TlRe3Se4Cl2 (P-1), at 300 K | r2SCAN+rVV10 | frequency ω at which the normalized cumulative κ_L reaches 50%: 21 cm-1 | frequency ω at which the normalized cumulative κ_L reaches 90%: 146 cm-1
intermetallic YCoSn2 (No. 63) | r²SCAN | second-order elastic constant C11: 159 GPa | second-order elastic constant C12: 43.9 GPa | second-order elastic constant C13: 93.4 GPa | second-order elastic constant C22: 134 GPa | second-order elastic constant C23: 45.7 GPa | second-order elastic constant C33: 133 GPa
SrAl2Te2Se2 (Cccm) | r2SCAN+rVV10 | electric field gradient V_zz at Sr: -3.48 ×10²¹ V/m² | Sr quadrupolar asymmetry parameter η_Q: 0.19 | magnitude of C_Q(Sr): 25.7 MHz | max. NQR freq. (Sr): 4.27 MHz | electric field gradient V_zz at Al: 0.78 ×10²¹ V/m² | Al quadrupolar asymmetry parameter η_Q: 0.64
Rb2NiHCl6 (No. 12) | r2SCAN+U+rVV10 | nearest-neighbour H–Cl distance: 1.56 angstrom | nearest-neighbour Ni–Cl distance: 2.21 angstrom | nearest-neighbour Rb–Cl distance: 3.36 angstrom
ordered GeTe0.5Se0.5 (No. 6), tellurium antisite on the selenium site, at the defect's most favorable μ limit | r2SCAN+rVV10 with HSE06 band edges (remark: Its formation energy is below zero at every Fermi level, so either the crystal takes up this defect in bulk, or a competing phase that would limit it isn't listed) | formation energy (E_F = E_g/2): -0.13 eV
ordered Cd0.25Zn0.75Se (No. 115) | GW (G0W0@r2SCAN) | calculated min. direct gap: 2.36 eV | quasiparticle weight at the valence band maximum: 0.78 | spectral weight of the quasiparticle peak at the CBM: 0.81 | calculated band gap with SOC: 2.24 eV | calculated SOC-corrected minimum direct gap: 2.24 eV; vs expt.: Cd0.25Zn0.75Se (alloy, F-43m): band gap = 2.46 eV (film, 15 K, photoluminescence)
strontium indium rhenium oxide (Sr2InReO6) (No. 14) | HSE06 | calculated energy band gap: 1.31 eV
Ba(O2)2 (No. 14) | r²SCAN | smallest oxygen–oxygen separation d_min: 1.32 angstrom | nearest-neighbour Ba–O distance: 2.73 angstrom
Ba2SnF6 (Immm) | HSE06 | calculated lowest direct bandgap: 5.694 eV
cesium thallium molybdenum fluoride (Cs2TlMo3F12) (No. 12) | HSE06 | calculated min. direct gap: 3.40 eV
iron nitride (Fe3N) (No. 20), (001)-oriented surface, terminated by a half layer of N, with 3 Fe beneath | r²SCAN | vacuum work function: 5.06 eV
chromium carbide (Cr7C3) (No. 62) | rev-vdW-DF2 | unit-cell edge length a: 4.479 angstrom | cell parameter along the b axis: 6.881 angstrom | c-axis lattice parameter: 12.012 angstrom; vs expt.: a = 4.526, b = 7.01, c = 12.142 Å (diffraction, on the paper's own axes)
CaTaRh (P4/nmm) | r²SCAN | DOS at E_F with SOC: 0.58 per eV per atom | E_coh (SOC): 5.28 eV/atom
barium aluminum oxide (BaAl2O4) (No. 182), uniaxial [1-100] strain of +1.5% | PET-MAD-S 1.6+D3(BJ) (machine-learned potential) (remark: without LO-TO splitting) | top zone-centre optical mode: 972 cm-1
La3Th4Ga3 (P63mc) | r²SCAN | magnetization M: 0.00 μB/atom
Mg2Sn2Sb3P (No. 5) | HSE06 | calculated energy band gap: 1.10 eV